Fe6PtPdMn2 in P4mm / DFT-HSE06 / calculated band gap 0.0 eV
trigonal Ti₂C (titanium carbide) in P3̄m1 / DFT-HSE06 / average DOS within approximately ±0.2 eV of the Fermi level 0.455 states/eV per atom / average Fermi velocity 3.903 10⁵ m/s
orthorhombic BaTa₃Zn₅ intermetallic in Cmce / DFT-r2SCAN / net magnetic moment μ 0.0 Bohr magnetons per atom
Sc₂ZrIn intermetallic, (100) thin film, ~13 Å thick ({110} of the parent tetragonal lattice) / DFT (LDA) / average DOS within approximately ±0.2 eV of the Fermi level 1.504 states/eV per atom
orthorhombic V₁₅Au intermetallic in Pmmm / DFT-r2SCAN / bulk modulus B 194 GPa
monoclinic Br1 F4 Fe1 Hg1 in C2/m / r2SCAN+U+rVV10 / electron effective mass at 12° from the c axis 18 m_0
Pt2VO6 in P42/mnm / r2SCAN+U / calculated lowest direct bandgap 1.00 eV
tetragonal Cu₂ZnMn₅Te₈ (copper zinc manganese telluride) in P4̄m2, double counting: fixed, bands: r2scan, kelvin: 600, wavelength: 5000 / r2SCAN+DMFT at 600 K with no U on the anions and a fixed double counting / energy gap of the paramagnetic phase in the DMFT optical-response calculation 0.0 eV / reflectivity at 5000 nm (DMFT) 73 % / optical absorption coefficient α at λ = 5000 nm (DMFT) 15.1 per μm / conductivity spectral weight from 0 to 0.5 eV in DMFT, normalised to its band-theory value 63 % / α_sol (flat surface, DMFT) 67 % / T_vis of a 10 nm metal film from DMFT 52 %
monoclinic Cu1 K1 O4 P1 in P2₁ / DFT-r2SCAN / electron DOS mass m_de 16 m_0 / effective density of states for electrons at T = 300 K 1.6e+21 cm^-3 / separation between the lowest conduction band and the next one of the same spin 0.00 eV / valence-band density-of-states effective mass 18 m_0 / effective valence band density of states (300 K) 1.9e+21 cm^-3 / energy offset ΔE to the next same-spin valence band 0.00 eV
Ni3Pt in I4/mmm / MACE-MPA-0 (machine-learned potential) / heat of formation -0.1 eV per atom
monoclinic Rb₂Li₂ThTe₄ (rubidium lithium thorium telluride) in C2/m / r2SCAN+rVV10 / mean Bader basin volume V_Bader of Rb 30.3 Å3 / mean Bader basin volume V_Bader of Li 4.0 Å3 / mean Bader basin volume V_Bader of Th 24.1 Å3 / mean Bader basin volume V_Bader of Te 53.6 Å3
Sn2AsP in R3m / r2SCAN+rVV10 / VB1–VB2 splitting 0.30 eV
hexagonal Mg₅Cu intermetallic in P6̄2m, (101̄0) surface plane, 18.4 Å thick layer / DFT-PBEsol / specific surface energy 0.9 J/m²
monoclinic Cs3 O8 P2 Y1 in P2₁, Hᵢ center, under the most favorable growth conditions for the defect / r2SCAN with HSE06 band edges / formation energy (E_F = E_g/2) 1.08 eV
triclinic Al1 C1 Cl4 Cu1 O1 in P1̄, (011) surface plane, outermost layer O (out of OCl), subsurface C, Cl (out of OCl) and Cu, from the bulk band edges / r2SCAN+rVV10 / surface IP 6.7 eV
monoclinic Mg₂Au₃Zn₄ intermetallic in C2/m / DFT-r2SCAN / calculated band gap 0.0 eV
Pt5Bi2 in C2/c / DFT-r2SCAN / electric field gradient V_zz at Bi -16.7 ×10²¹ V/m² / Bi quadrupolar asymmetry parameter η_Q 0.54 / magnitude of the Bi quadrupole coupling constant 170 MHz / position of the highest-frequency peak in the bismuth NQR spectrum 27.7 MHz
trigonal CoNiCuAl₂ intermetallic in P3m1, Coᵢ⁰ center, 30-atom cell, chemical potentials of the pure elements / DFT-PBEsol / formation energy -1.3 eV
Cu6TiWS8 in F-43m / r2SCAN+rVV10 / net magnetic moment μ 0.0 Bohr magnetons per atom
P4/nmm ThOS(001) on I-4 ZnIn2Se4(100) / r2SCAN+rVV10 with HSE06 band edges / band offset VBM(ThOS) − VBM(ZnIn₂Se₄) -0.372 eV / band offset CBM(ThOS) − CBM(ZnIn₂Se₄) -0.340 eV
monoclinic BaLa₂TiO₆ (barium lanthanum titanium oxide) in C2/m / DFT-HSE06 / ρ 5.993 g/cm3 / average nearest-neighbour interatomic distance 2.112 angstrom / a-axis lattice constant 10.25 angstrom / b lattice parameter 5.810 angstrom / lattice parameter c 5.911 angstrom / interaxial angle β in the conventional cell 118.3 degrees
cubic CsYbBr₃ (cesium ytterbium bromide) in Pm3̄m, n-type carriers / HSE06+SOC / S (600 K, doping 1e+18 cm⁻³) -437 μV K⁻¹ / S (600 K, doping 1e+19 cm⁻³) -243 μV K⁻¹ / S (600 K, doping 1e+20 cm⁻³) -89 μV K⁻¹
tetragonal TaAs(001)/tetragonal Mo₂N(001) interface / r2SCAN+rVV10 / shortest interatomic distance across the interface 2.21 angstrom
hcp Ag in P6₃/mmc / DFT-r2SCAN / line resistivity at 8 nm linewidth and 300 K (square cross-section, r2SCAN with any spin-orbit coupling correction) 9.5 uOhm cm / Drude scattering time τ at 300 K 29.3 fs / ρ_ph(77 K) from Ziman's formula (r2SCAN, with any SOC correction) 0.38 uOhm cm / unscreened plasma frequency ω_p from the r²SCAN functional 9.25 eV / temperature coefficient of the phonon-limited resistivity at 300 K (r2SCAN, with any spin-orbit correction) 0.347 % per K / resistivity anisotropy ρ_max/ρ_min (r2SCAN, with any spin-orbit correction) 1.01; vs lab value: Ag (Fm-3m): plasma energy = 8.9 eV (Drude fit to optical data)